{"formula": "ScMgZr", "sg": "I4mm, #107", "xc": "DFT (r2SCAN)", "energy above the ground-state hull [meV atom⁻¹]": 8, "cohesive energy per atom [eV atom⁻¹]": 3.84, "density of states at the Fermi level [per eV per atom]": 0.75, "bare electronic specific heat coefficient γ [mJ/(mol K²)]": 5.31, "density [g/cm3]": 3.79}
{"formula": "NaCl-type tin arsenide", "xc": "r2SCAN with the coupling to phonons", "Sommerfeld constant γ from r2SCAN [mJ/(mol K²)]": 2.25, "experiment": "Sommerfeld coefficient 2.18 mJ/(mol K²)"}
{"formula": "copper metaborate CuB₂O₄", "xc": "DFT (r2SCAN)", "S_vib at 50 K [J/(mol K)]": 2.1, "S_vib at 100 K [J/(mol K)]": 11.9, "S_vib at 200 K [J/(mol K)]": 39.9, "S_vib at 298 K [J/(mol K)]": 70.7, "S_vib at 600 K [J/(mol K)]": 153.3, "S_vib at 1000 K [J/(mol K)]": 231.0}
{"formula": "BiHg8Cd7O16", "sg": "C2/m", "xc": "r2SCAN, harmonic, at constant volume", "harmonic heat capacity CV at 298 K (r2SCAN) [J/(mol K)]": 691}
{"formula": "Ni₅₀Zr₅₀ metallic glass", "xc": "DFT (r2SCAN)", "remark": "a learned potential made the glass", "density of states at the Fermi level [per eV per atom]": 0.85, "unrenormalized Sommerfeld coefficient γ [×10⁻⁴ k_B/K per atom]": 2.4}
{"formula": "Y2NiZnSi2", "sg": "Pmm2", "xc": "PBEsol+DMFT", "Sommerfeld coefficient γ [mJ/(mol K²)]": 8.652}
{"formula": "Sc2HfSi2", "sg": "P4/mbm", "xc": "DFT (r2SCAN)", "energy above the ground-state hull [meV atom⁻¹]": 98, "cohesive energy per atom [eV atom⁻¹]": 5.48, "density of states at the Fermi level [per eV per atom]": 0.87, "bare electronic specific heat coefficient γ [mJ/(mol K²)]": 10.25, "density [g/cm3]": 5.70, "ΔHf (incl. SOC) [eV atom⁻¹]": -0.731}
{"formula": "reedmergnerite (NaSi₃BO₈)", "xc": "DFT (r2SCAN)", "Cv(50 K) [J/(mol K)]": 25, "Cv(100 K) [J/(mol K)]": 70, "Cv(200 K) [J/(mol K)]": 142, "Cv(298 K) [J/(mol K)]": 192, "Cv(600 K) [J/(mol K)]": 270, "Cv(1000 K) [J/(mol K)]": 302}
{"formula": "Y₅Ge₂B₈", "sg": "P4/mbm, #127", "xc": "DFT (r2SCAN)", "energy above the ground-state hull [meV atom⁻¹]": 0.0, "cohesive energy per atom [eV atom⁻¹]": 5.97, "density of states at the Fermi level [per eV per atom]": 0.28, "bare electronic specific heat coefficient γ [mJ/(mol K²)]": 10.1, "density [g/cm3]": 5.23}
{"formula": "RhGe₂", "sg": "Pnnm, #58", "xc": "PBEsol+DMFT", "Sommerfeld coefficient γ [mJ/(mol K²)]": 2.832}
{"formula": "Sr₂Zn₃Al₄Si", "sg": "P-4m2, #115", "xc": "DFT (r2SCAN)", "energy above the ground-state hull [meV atom⁻¹]": 45, "cohesive energy per atom [eV atom⁻¹]": 3.00, "density of states at the Fermi level [per eV per atom]": 0.28, "bare electronic specific heat coefficient γ [mJ/(mol K²)]": 6.5, "density [g/cm3]": 4.12}
{"formula": "In₈GaSn₆", "sg": "R-3, #148", "xc": "DFT (r2SCAN)", "energy above the ground-state hull [meV atom⁻¹]": 111, "cohesive energy per atom [eV atom⁻¹]": 2.66, "density of states at the Fermi level [per eV per atom]": 0.40, "bare electronic specific heat coefficient γ [mJ/(mol K²)]": 14.0, "density [g/cm3]": 6.83, "ΔHf (incl. SOC) [eV atom⁻¹]": 0.113}
{"formula": "LaGaGe", "sg": "I4₁md, #109", "xc": "DFT (r2SCAN)", "energy above the ground-state hull [meV atom⁻¹]": 10, "cohesive energy per atom [eV atom⁻¹]": 4.40, "density of states at the Fermi level [per eV per atom]": 0.31, "bare electronic specific heat coefficient γ [mJ/(mol K²)]": 2.19, "density [g/cm3]": 6.65}
{"formula": "beta-HfB₂O₅", "xc": "a learned potential, quasi-harmonic to first order, at constant pressure, without any electrons' part, on a structure that the potential relaxed and DFT didn't", "constant-pressure heat capacity at 300 K from a machine-learning potential [J/(mol K)]": 108.8}
{"formula": "ZnSc₄N₃", "sg": "P6₃/mmc, #194", "xc": "r2SCAN, harmonic, at constant volume", "harmonic heat capacity CV at 298 K (r2SCAN) [J/(mol K)]": 160.0}
{"formula": "Pd₈GaTe₂", "sg": "Immm, #71", "xc": "DFT (r2SCAN)", "energy above the ground-state hull [meV atom⁻¹]": 49, "cohesive energy per atom [eV atom⁻¹]": 3.98, "density of states at the Fermi level [per eV per atom]": 0.51, "bare electronic specific heat coefficient γ [mJ/(mol K²)]": 13.3, "density [g/cm3]": 10.54, "ΔHf (incl. SOC) [eV atom⁻¹]": -0.321}
{"formula": "SrAu₂Zn₂In", "sg": "P-3m1, #164", "xc": "DFT (r2SCAN)", "energy above the ground-state hull [meV atom⁻¹]": 47, "cohesive energy per atom [eV atom⁻¹]": 2.81, "density of states at the Fermi level [per eV per atom]": 0.34, "bare electronic specific heat coefficient γ [mJ/(mol K²)]": 4.80, "density [g/cm3]": 9.31, "ΔHf (incl. SOC) [eV atom⁻¹]": -0.484}
{"formula": "MoFeRh₂", "sg": "I4/mmm, #139", "xc": "DFT (r2SCAN)", "energy above the ground-state hull [meV atom⁻¹]": 62, "cohesive energy per atom [eV atom⁻¹]": 5.45, "density of states at the Fermi level [per eV per atom]": 0.65, "bare electronic specific heat coefficient γ [mJ/(mol K²)]": 6.16, "density [g/cm3]": 10.77}
{"formula": "BaPd₄Bi₁₂", "sg": "Im-3, #204", "xc": "r2SCAN+rVV10", "energy above the ground-state hull [meV atom⁻¹]": 6, "cohesive energy per atom [eV atom⁻¹]": 3.27, "density of states at the Fermi level [per eV per atom]": 0.57, "bare electronic specific heat coefficient γ [mJ/(mol K²)]": 22.8, "density [g/cm3]": 10.45, "ΔHf (incl. SOC) [eV atom⁻¹]": -0.262}
{"formula": "La₇NiRh₄", "sg": "Cm, #8", "xc": "DFT (r2SCAN)", "energy above the ground-state hull [meV atom⁻¹]": 31, "cohesive energy per atom [eV atom⁻¹]": 5.09, "density of states at the Fermi level [per eV per atom]": 0.66, "bare electronic specific heat coefficient γ [mJ/(mol K²)]": 18.7, "density [g/cm3]": 7.25}
{"formula": "Zr₂FeIn₃", "sg": "P6₃/mmc, #194", "xc": "PBEsol+DMFT", "remark": "not the ground state", "Sommerfeld coefficient γ [mJ/(mol K²)]": 47.202}
{"formula": "Y₃RhIr₂InSn₂", "sg": "Amm2, #38", "xc": "DFT (r2SCAN)", "energy above the ground-state hull [meV atom⁻¹]": 4, "cohesive energy per atom [eV atom⁻¹]": 5.44, "density of states at the Fermi level [per eV per atom]": 0.77, "bare electronic specific heat coefficient γ [mJ/(mol K²)]": 16.29, "density [g/cm3]": 9.70, "ΔHf (incl. SOC) [eV atom⁻¹]": -0.883}
{"formula": "CaRu₂SiGe", "sg": "I4mm, #107", "xc": "PBEsol+DMFT", "Sommerfeld coefficient γ [mJ/(mol K²)]": 4.335}
{"formula": "In₂Bi", "sg": "I4/mmm, #139", "xc": "r2SCAN+rVV10", "energy above the ground-state hull [meV atom⁻¹]": 85, "cohesive energy per atom [eV atom⁻¹]": 2.56, "density of states at the Fermi level [per eV per atom]": 0.49, "bare electronic specific heat coefficient γ [mJ/(mol K²)]": 3.45, "density [g/cm3]": 8.66, "ΔHf (incl. SOC) [eV atom⁻¹]": 0.055, "experiment": "In2Bi (P63/mmc): Sommerfeld coefficient 10.62 mJ/(mol K²) (at a low temperature, by relaxation calorimetry, on a polycrystal)"}